Mn2Rh4PtAlB2 (space group Pmc21) by r²SCAN → volume per atom 12.6 Å³ per atom
Cd2SiO4 (space group I-42d) by GGA-PBE → volume per atom 14.3 Å³ per atom
CaCuO2 (space group Amm2) by rev-vdW-DF2 → volume per atom 12.2 Å³ per atom
rock salt MgSe by DFT-LDA → volume per atom 19.6 Å³ per atom
HfTaC2 (space group P4/mmm) by GGA-PBEsol → volume per atom 11.5 Å³ per atom
δ-ZrH2 (space group Fm-3m) by r²SCAN → volume per atom 9.2 Å³ per atom; vs measured: ZrH2 (I4/mmm): volume 9.25 Å³/atom (diffraction)
LuMgAu2 (space group Fm-3m) by r²SCAN → volume per atom 19.6 Å³ per atom
B2 PdAl (space group Pm-3m) by r²SCAN → volume per atom 14.2 Å³ per atom
TlSe (space group P63/mmc), started as NiAs type by PET-OMAD-S (machine-learned potential) → volume per atom 26.5 Å³ per atom; vs measured: TlSe (I4/mcm): volume 28.02 Å³/atom (diffraction)
MgAl2S4 (space group I-42d) by r²SCAN → volume per atom 23.9 Å³ per atom; vs measured: MgAl2S4 (Pnma): volume 19.10 Å³/atom (diffraction)
HfZr3C4 (space group P-43m) by PET-OMAD-S (machine-learned potential) → volume per atom 16.0 Å³ per atom
AgAlP2Se6 (space group C2) by r2SCAN+D4 → volume per atom 23.7 Å³ per atom
NaLi2Sb (space group Pmm2) by r²SCAN → volume per atom 20.5 Å³ per atom
BaPd (space group Pnma) by r²SCAN → volume per atom 30.6 Å³ per atom
cristobalite-type BAsO4 (space group I-4) by PET-OMAD-S (machine-learned potential) → volume per atom 11.6 Å³ per atom; vs measured: volume 11.26 Å³/atom (diffraction)
LaLuO3 (space group R3c) by r²SCAN → volume per atom 15.0 Å³ per atom